Calculated properties

With HSE06, we obtain for BiO2 (C2/c) a calculated minimum direct band gap of 2.39 eV. In experiments on BiO2 (C2/c), the optical gap is 2.0 eV (at an unstated temperature). Calculations on PaHCl2 (R3m) with r2SCAN+rVV10 yield a dNN(Pa–H) of 2.19 Å and a dNN(Pa–Cl) of 2.89 Å. With GW (G0W0 from r2SCAN), we obtain for AlInSb2 (R3m) a calculated Eg of 1.29 eV. Calculations on a substitutional beryllium impurity at the gallium site adjacent to a substitutional magnesium impurity at the gallium site (Be_{Ga}–Mg_{Ga}) in cubic GaAs with r2SCAN yield a complex binding energy (energy released on pairing) for Be_{Ga}^{-} + Mg_{Ga}^{-} → (Be_{Ga}-Mg_{Ga})^{2-} of -0.26 eV. With r2SCAN, we obtain for V12Si3As (Pmmm) (remark: metallic, and in good metals electrons carry most of the heat) a Pugh ratio (K/G) of 2.48, a speed of longitudinal sound waves of 7.17 km s⁻¹, a transverse acoustic velocity of 3.67 km s⁻¹, a mean sound speed of 4.12 km s⁻¹, a Debye characteristic temperature of 523 K and a lower limit of lattice thermal conductivity of 1.5 W/(m K). With r2SCAN+rVV10, we obtain for monoclinic AlNbO4(001) on cubic C(110) a minimum atom–atom distance between film and substrate of 1.44 Å. With r2SCAN+rVV10, we obtain for ZrRuP2 (P63/mmc) (remark: the magnetic order is undecided) a maximum atomic magnetic moment μ_max of 0.20 Bohr magnetons, a Js of 0.01 T, an unsigned degree of spin polarisation at EF of 17 % and an energy by which FM order is favored over the best competing order of 3 meV per magnetic atom. Calculations on SbGa3S4Te2 (Cm) with HSE06 yield a formation enthalpy of -0.45 eV atom⁻¹.